Calculated properties

- orthorhombic Hf₂AgAu (#51): r²SCAN E_f -0.4 eV atom⁻¹
- Fe5O7 (C2/m): r²SCAN E_f -1.5 eV atom⁻¹
- monoclinic CsKCdCl₄ (#11): r²SCAN+rVV10 E_f -1.9 eV atom⁻¹
- trigonal Mg₃Hg₃Se₅Te (#156): HSE (remark: doubtful: it includes the strain energy of another functional's geometry) E_f -0.8 eV atom⁻¹
- super-Cmcm InSb: HSE (remark: doubtful: it includes the strain energy of another functional's geometry) E_f 0.0 eV atom⁻¹ [observed: InSb (zincblende, F-43m): formation enthalpy -30.5 kJ/mol (300 K)]
- Ce2YSc3P6 (C2/m): r²SCAN E_f -1.7 eV atom⁻¹
- orthorhombic Sr₂Bi₂O₅ (#62): PBE+D3 E_f -2.0 eV atom⁻¹
- ZrCuGa (P-6m2): MACE-MPA-0 (machine-learned potential) E_f -0.4 eV atom⁻¹
- orthorhombic Y₂InGa (#38): r²SCAN E_f -0.7 eV atom⁻¹
- monoclinic CaBiGaO₄ (#14), no spin: r²SCAN+U E_f -2.3 eV atom⁻¹
- Sn6S2SeTe3 (C2/m): r²SCAN E_f -0.3 eV atom⁻¹
- rhombohedral CsZn₄Sb₃O₁₂ (#146): r²SCAN E_f -1.7 eV atom⁻¹
- β-GeS2 (P21/c): r²SCAN+D3 E_f -0.4 eV atom⁻¹ [observed: formation enthalpy -125 kJ/mol, or -0.431 eV per atom (at 298 K, by fluorine bomb calorimetry)]
- Fe0.75Mn0.25Al6 (Cmcm), random alloy: r²SCAN E_f -0.1 eV atom⁻¹
- Cs4PaU3O12 (Im-3m): r²SCAN+U E_f -3.2 eV atom⁻¹
- rhombohedral HgGa₄As₄S (#160): r²SCAN+D3(BJ) E_f -0.4 eV atom⁻¹
- monoclinic BiScS₃ (#11): r²SCAN+rVV10 E_f -1.3 eV atom⁻¹
- monoclinic Y₂MgRhO₆ (#14): r²SCAN E_f -2.8 eV atom⁻¹
- monoclinic AlAmTaO₅ (#15): r²SCAN E_f -3.2 eV atom⁻¹
- tetragonal CoPt₂Cu (#123): LDA (remark: doubtful: it includes the strain energy of another functional's geometry) E_f -0.1 eV atom⁻¹
- orthorhombic Ca₂Ir₄PtB₄ (#69): r²SCAN E_f -0.7 eV atom⁻¹
- trigonal Hf₂Zr₂O (#164): TPSS E_f -1.0 eV atom⁻¹
- rhombohedral TlAsF₆ (#148): r²SCAN+SOC E_f -2.3 eV atom⁻¹
- tetragonal Rb₂MgBr₂Cl₂ (#139): r²SCAN E_f -2.1 eV atom⁻¹